In experiments on CuSbS2 (Pnma), the formation enthalpy is -126.9 kJ/mol (powder, 298 K, EMF with a Cu+ solid electrolyte). According to r2SCAN, CuSbS2 (C2/c) has a formation energy per atom of -0.3 eV atom⁻¹.
According to r2SCAN+rVV10, MnNiF8 (I-4) has a formation energy per atom of -2.1 eV atom⁻¹.
According to r2SCAN, AlPt2La2 (C2/c) has a formation energy per atom of -1.1 eV atom⁻¹.
At the PET-OMAD-S (machine-learned potential) level, Ru4Al3Ga (Im-3m) shows a formation energy per atom of -0.6 eV atom⁻¹.
At the r2SCAN+U+rVV10 level, CrMgCsCl6 (P312) shows a formation energy per atom of -1.9 eV atom⁻¹.
According to r2SCAN, ScCeS3 (Cmcm) has a formation energy per atom of -2.3 eV atom⁻¹.
According to PET-OMat-S (machine-learned potential), Ga2MoVTa2 (P-4m2) has a formation energy per atom of -0.2 eV atom⁻¹.
According to r2SCAN, ZnNbHf2 (P4/mmm) has a formation energy per atom of -0.1 eV atom⁻¹.